Simulation summary

With isotropic Eliashberg theory in r2SCAN, we obtain for CePt₅Si (P4/mmm) a superconducting temperature by isotropic Eliashberg theory in r2SCAN of 0.0 K. Calculations on IrNi (P3̄m1) with DFT (PBEsol) yield a density of states within about 0.2 eV of the Fermi level of 1.542 states/eV per atom, a mean Fermi velocity of 2.749 10⁵ m/s, a spin polarisation near the Fermi level of -3.60 % and a largest spin moment on one atom of 0.046 μB. With r2SCAN meta-GGA, we obtain for TiTaH (P4/nmm) a density of 10.26 g/cm³, an energy above competing phases of 60 meV/atom, a cohesive energy of 5.21 eV/atom and a states at Fermi level of 0.83 per eV per atom. Calculations on Li₆Ca₂CdO₆ (R3̄) with r2SCAN meta-GGA yield a density of 3.55 g/cm³, an energy above competing phases of 18 meV/atom and a cohesive energy of 4.32 eV/atom. With HSE06 hybrid DFT, we obtain for KNbS₂ (P6₃/mmc) a theoretical least direct gap of 1.59 eV. With PBEsol+D3, we obtain for GaAl₂P₂N (Cm) a theoretical band gap of 0.4 eV. With HSE06@PBE, we obtain for Ga₂AlN₃ (I4̄m2) (on the lattice of In2AlN3) a theoretical smallest direct gap of 2.093 eV. Experimentally, Ga2AlN3 (alloy, P63mc) has a band gap of 4.09 eV (film, photoluminescence peak). With HSE06@PBE, we obtain for aluminum phosphate (AlPO₄) (I4̄) a theoretical smallest direct gap of 7.657 eV.